Simulation summary

Q: What does r²SCAN give for MgCo3P2 in C2/m?
A: The bare Drude plasma energy is 2.33 eV, the smallest principal Drude plasma energy ħω_p is 1.13 eV, the first (lowest) plasmon energy is 20.98 eV, the total solar absorptance of an opaque surface is 46 %, the daylight transmittance of a 10 nm film is 26 % and the width of the hyperbolic region is 0.00 eV.

Task: estimate the r2SCAN with spin–orbit coupling result for potassium dimesoperiodate (K4I2O9) in P6_3/mmc.
Answer: spin-orbit-induced spin splitting in the valence band 0.00 meV, k-linear spin-splitting coefficient of the valence band 0.00 eV Å, conduction band spin-splitting energy 0.00 meV and conduction-band spin-splitting coefficient α 0.00 eV Å

Q: What does HSE give for the Ta(Y) defect in non-crystalline O60Y40 (remark: this method missed its lab check; a learned potential made the glass)?
A: The spread (1σ) across sites of the vertical defect level above Ev for charge +1 to +2 is 0.34 eV and the spread (1σ) across sites of the vertical defect level above Ev for charge -1 to 0 is 0.17 eV.

Task: estimate the r2SCAN-L result for a sheet of SnPtS3Se in Cm (1 layer) (remark: doubtful).
Answer: surface electron affinity 4.71 eV

Task: estimate the r2SCAN+rVV10 result for Ag2CdBr5 in Cmcm.
Answer: shortest Ag–Br distance 2.60 angstrom and shortest Cd–Br distance 2.69 angstrom

Task: estimate the r²SCAN result for Dy2Pt6Ga in C2/m.
Answer: crystallographic density Dx 16.07 g/cm3, energy relative to competing phases 0 meV atom⁻¹ and electronic density of states at the Fermi level N(EF) 0.45 per eV per atom

Q: What does r2SCAN with HSE06 band edges give for the Ag(Ta) defect in argyrodite-type Ag7TaS6 in Pc (defect formation energy minimized over growth conditions)?
A: The defect formation energy at the valence band maximum (q = -4) is 7.44 eV.

Task: estimate the r²SCAN result for Ta6Mo5Co in Immm.
Answer: 44 component of the elastic stiffness tensor in Voigt notation 79.5 GPa, 55 component of the elastic stiffness tensor in Voigt notation 130 GPa and 66 component of the elastic stiffness tensor in Voigt notation 83.3 GPa

Q: What does r²SCAN give for PdSnSe2 in Pmn2_1?
A: The shear modulus is 30.6 GPa, the modulus of elasticity is 81.0 GPa, the Poisson's ratio is 0.32, the crystallographic density Dx is 7.21 g/cm3, the modulus of hydrostatic compression is 75.9 GPa and the universal anisotropic index is 0.62.

Task: estimate the r²SCAN result for IrGe13Si17P in Pm.
Answer: 3p orbital population per Si atom (occupied states) 2.7, Si 3p-band center vs. EF (occupied states) -4.07 eV, 3p orbital population per P atom (occupied states) 3.5 and P 3p-band center vs. EF (occupied states) -4.64 eV

Q: What does r2SCAN with HSE06 band edges give for the Sn(Ca) defect in CaSnF6 in Fm-3m (remark: further charges may be stable)?
A: The (+2/0) CTL above the VBM is 4.35 eV and the (+2/0) CTL below the CBM is 3.75 eV.

Q: What does r²SCAN give for PrAuAl in Pnma?
A: The shear modulus is 34.8 GPa, the modulus of elasticity is 91.9 GPa, the Poisson's ratio is 0.32, the crystallographic density Dx is 8.94 g/cm3, the modulus of hydrostatic compression is 84.1 GPa and the universal anisotropic index is 0.76.

Q: What does r²SCAN give for copper(II) tungstate (CuWO4) in P-1?
A: The energy offset ΔE to the next same-spin valence band is 0.00 eV.

Q: What does r2SCAN with the gap of HSE06, with independent particles give for LaZnSbO in P4/nmm?
A: The extinction coefficient k of the film at 248 nm is 2.59 and the 248 nm refractive index (RI) of the film is 1.81.

Q: What does PBEsol+D3 give for CaN6 in P2_1/m?
A: The volume per atom is 12.6 Å3/atom.

Task: estimate the r²SCAN result for ZnPtAsO6 in P-31c.
Answer: Pt local moment 0.22 Bohr magnetons and O local moment 0.11 Bohr magnetons

Q: What does PET-OMat-S (machine-learned potential) give for NbZr4TiN6 in P4mm?
A: The volume per atom is 11.6 Å3/atom.

Task: estimate the r²SCAN result for FeRuAlSi in F-43m.
Answer: reflectance at 450 nm 37 %, reflectance at 550 nm 46 %, reflectance at 633 nm 44 % and reflectance at 650 nm 43 %

Task: estimate the LDA result for YAlF6 in Fm-3m ((001)-plane biaxial strain: +3%).
Answer: volume per atom 15.9 Å3/atom

Q: What does r2SCAN+rVV10 give for orthorhombic copper(II) telluride?
A: The imaginary part of the interband dielectric function at 0.5 eV is 18, the imaginary part of the interband dielectric function at 0.75 eV is 16, the imaginary part of the interband dielectric function at 1 eV is 8.5, the imaginary part of the interband dielectric function at 1.25 eV is 6.0, the imaginary part of the interband dielectric function at 1.5 eV is 3.5 and the imaginary part of the interband dielectric function at 2 eV is 1.9.

When V7O13 (P-1) is measured, the volume is 9.93 Å³/atom (diffraction).
Task: estimate the r²SCAN result for V7O13 in P-1.
Answer: volume per atom 9.9 Å3/atom

Task: estimate the r²SCAN result for the neutral V(As) defect in TiCoAs in Pnma (arsenic chemical potential at its upper limit).
Answer: formation energy without structural relaxation 4.70 eV

Task: estimate the r2SCAN+rVV10 result for Cs3Rb3BaI8 in R-3m.
Answer: E_hull 45 meV atom⁻¹, cohesive energy 3.03 eV atom⁻¹, crystallographic density Dx 3.60 g/cm3 and DFT+SOC formation energy -1.770 eV atom⁻¹

Task: estimate the r²SCAN result for Sc5Cr2C7 in Cmmm.
Answer: ρ × λ (worst axis) 108 ×10⁻¹⁶ Ω m²

Task: estimate the rVV10 result for ZrSn2Se6 in C2/m.
Answer: volume per atom 26.9 Å3/atom

Task: estimate the r2SCAN with spin–orbit coupling result for vacancy-ordered double perovskite Rb2PdBr6 in Fm-3m (remark: The undoped crystal's own electrons and holes change the coefficient by 10 μV/K or more up to 10¹⁹ per cm³ at 600 K and up to 10²⁰ at 900 K, and the second set's often at heavier doping and lower temperature too. Those values, of which some even have their sign reversed, hang on the gap, and on giving electrons and holes the same relaxation time. r2SCAN usually makes a gap too narrow. HSE06 gives these bands a gap of 1.22 eV).
Answer: undoped conductivity σ divided by scattering time τ at room temperature 0.00015 ×10¹⁸ per Ω m s, undoped conductivity σ divided by scattering time τ at 600 K 0.071 ×10¹⁸ per Ω m s and undoped conductivity σ divided by scattering time τ at 900 K 0.69 ×10¹⁸ per Ω m s

Q: What does HSE06 with spin–orbit coupling give for galena (lead sulphide) in Fm-3m?
A: The undoped conductivity σ divided by scattering time τ at room temperature is 0.0060 ×10¹⁸ per Ω m s, the undoped conductivity σ divided by scattering time τ at 600 K is 0.26 ×10¹⁸ per Ω m s and the undoped conductivity σ divided by scattering time τ at 900 K is 1.2 ×10¹⁸ per Ω m s.

Q: What does r2SCAN+rVV10 with HSE06 band edges give for Pm-3m ScAl3(110) on Fd-3m Lu2Sn2O7(110) (remark: this method failed a lab check: a barrier's change between two metals on one substrate)?
A: The n-type barrier height is 1.08 eV and the p-type barrier height is 3.37 eV.

Q: What does r²SCAN give for NiPdGe in P4/nmm?
A: The formation energy from the elements is -0.44 eV atom⁻¹.

Task: estimate the r²SCAN result for Pd3Pt4In2 in C2/m.
Answer: color coordinate L* 84, a* 0.00, b* value 5 and CIELAB chroma C* 5

Task: estimate the GGA-PBEsol result for KInC2O6 in R-3.
Answer: median energy of optical excitations 10.46 eV

Task: estimate the r2SCAN+rVV10 result for non-crystalline Hf0.68Si0.32O1.41N0.4 (remark: a learned potential made the glass).
Answer: Cahill–Pohl κ_min at room temperature 0.93 W/(m·K), Cahill-Pohl minimum thermal conductivity at high temperature 1.0 W/(m·K), longitudinal sound speed cL 4.90 km/s and shear sound velocity 2.59 km/s